DFT results

## LaCuCd (P-62m)
DFT (PBEsol) results
bulk modulus: 68 GPa

## CoV₂B₂H (P4/mbm)
r2SCAN meta-GGA results
bulk modulus: 277 GPa

## Ni3CuIn2 (P-6m2)
DFT (PBEsol) results
bulk modulus: 128 GPa

## bcc iron
r2SCAN meta-GGA results
bulk modulus: 183 GPa
measured: bulk modulus 168.1 GPa (300 K, Vinet fit to the X-ray compression data of Dewaele et al.)

## NaNGeO (R3m)
MACE-MPA-0 (machine-learned potential) results
bulk modulus: 20 GPa

## AlYN₂ (P3m1), biaxially strained by +1% in the (0001) plane
DFT (PBEsol) results
bulk modulus: 134 GPa

## MoSiC₂ (P-4m2)
MACE-MPA-0 (machine-learned potential) results
bulk modulus: 154 GPa

## AlSb (F-43m)
DFT (PBEsol) results
bulk modulus: 54 GPa
measured: bulk modulus 59.3 GPa (sphalerite, 300 K, from elastic constants, ultrasonic wave propagation)

## cubic zirconium oxysulfide
DFT (PBEsol) results
bulk modulus: 144 GPa

## GaY₂ScN₄ (R-3m)
DFT (PBEsol) results
bulk modulus: 188 GPa

## CsCaH₃ (cesium calcium hydride) (Pm-3m)
DFT (PBE) results
bulk modulus: 23 GPa

## Al₃NiIrRu (P4mm)
PET-OMAD-S (machine-learned potential) results
bulk modulus: 194 GPa

## 2H-silicon, biaxially strained by +1% in the (0001) plane
DFT (PBEsol) results
bulk modulus: 87 GPa
measured: unstrained Si (Fd-3m): bulk modulus 99 GPa (experimental reference value)

## Cs2AgAsBr6 (Fm-3m)
DFT (PBEsol) results
bulk modulus: 30 GPa

## AlNaSi (P4/nmm), at p = 4 GPa
DFT (PBEsol) results
bulk modulus: 60 GPa

## alpha-germanium telluride
DFT (PBEsol) results
bulk modulus: 44 GPa
measured: bulk modulus 49.9 GPa